Simulation summary

* indium monosulfide (InS) (space group C2/m, #12), sheet, 3-layer stack: PBE+D3(BJ) cleavage energy E_cl 0.6 J m⁻²
* Cs₂GaH₄I (space group P2₁/m, #11): hybrid DFT (HSE06) theoretical smallest direct band-gap energy E_g,dir 5.21 eV
* HfNiSi (space group F-43m), at 8 GPa: hybrid DFT (HSE06) theoretical smallest direct gap 1.542 eV
* GeLaZn (space group P6̄m2, #187): DFT (r2SCAN) density ρ 6.60 g cm⁻³, energy above the lowest-energy combination of other phases 12 meV/atom, cohesive energy E_c 3.88 eV atom⁻¹, density of states at the Fermi energy 0.56 per eV per atom
* cesium silver bismuth bromide (Cs₂AgBiBr₆) (space group I4/m, #87): r2SCAN+rVV10 m_h* along the heaviest direction 0.96 m_e, energy separation to the next band at the valence band maximum 0.70 eV, closest approach in energy of the next band to the lowest conduction band in the vicinity of the CBM 1.88 eV, smallest energy separation to the next band among states near the valence band maximum 0.58 eV, max(m_e*, m_h*) over all directions 0.96 m_e, heavier of the conduction- and valence-band DOS masses 0.91 m_e
* AuO₂Y (space group P6₃/mmc, #194), fixed YAgO₂ cell: DFT-PBEsol mean nearest-neighbour distance 2.086 angstrom, average Au-site bond length (2 nearest neighbors) 2.027 angstrom
* Be₂NiSc (space group R3̄m, #166): DFT-PBE density ρ 4.16 g cm⁻³, energy above the lowest-energy combination of other phases 26 meV/atom, cohesive energy E_c 4.40 eV atom⁻¹, density of states at the Fermi energy 0.63 per eV per atom
* CuO₂Sn (space group P4mm, #99), sheet, 1L: DFT (LDA) (remark: doubtful) cleavage energy E_cl 0.5 J m⁻²
* BaCu₂Ga (space group R3̄m, #166): DFT-PBEsol logarithmically averaged phonon energy ħω_log 8.3 meV, λ_L (clean limit) 48 nm, coherence length ξ of the defect-free superconductor 606 nm, spread of SC gap Δ(k) over the FS 58 %, electron–phonon coupling constant times mean square phonon energy 62 meV²
* Cs₂PSbSi (space group P1̄, #2): r2SCAN+rVV10 density ρ 4.10 g cm⁻³, energy above the lowest-energy combination of other phases 19 meV/atom, cohesive energy E_c 3.09 eV atom⁻¹
* TbTl3 (space group Pm-3m): DFT (r2SCAN) E_f -0.3 eV atom⁻¹; vs experimental value: formation enthalpy = -34.08 kcal/mol (AuCu3 type, 298 K, DTA)
* perovskite BaZrS3 (space group Pnma): hybrid DFT (HSE06) theoretical smallest direct band-gap energy E_g,dir 1.82 eV; vs experimental value: band gap = 1.81 eV (distorted perovskite, ceramic, 300 K, photoluminescence)